- Sr2Bi2S5 in P-3m1: HSE06 theoretical band gap 1.67 eV
- Y2Pt3PdAl2 in P3m1, -1% uniaxial strain along [0001]: HSE06 theoretical band gap 0.00 eV
- ordered InI0.25Br0.75 in Cmmm: HSE06 theoretical band gap 1.38 eV
- Mn3Pt in P-4m2, -0.8% uniaxial strain along [100]: PBEsol theoretical band gap 0.00 eV; vs observed: unstrained Mn3Pt (cubic L1_2, Pm-3m): band gap 0 eV (metallic, no gap)
- MnCo2Al2Ga2 in P4mm: PBEsol theoretical band gap 0.00 eV
- In3Ir2Ag in P4/mmm, on the lattice of Cd3Ir2Ag: HSE06 theoretical band gap 0.00 eV
- MgPdF6 in R-3: GW (G₀W₀@r2SCAN) theoretical band gap 5.71 eV
- AgCdVO4 in Pnma: HSE06 theoretical band gap 3.53 eV
- Sc0.875Lu0.125VO4 in I41/amd, statistically disordered mixed crystal: HSE06 theoretical band gap 4.19 eV
- RhPt5Ag4 in P4/mmm: HSE06 theoretical band gap 0.00 eV
- FeCo2 in C2/m, (001) surface plane, 4.0 Å film: WC theoretical band gap 0.00 eV
- Mg2NbN3 in C2/c: r²SCAN theoretical band gap 1.67 eV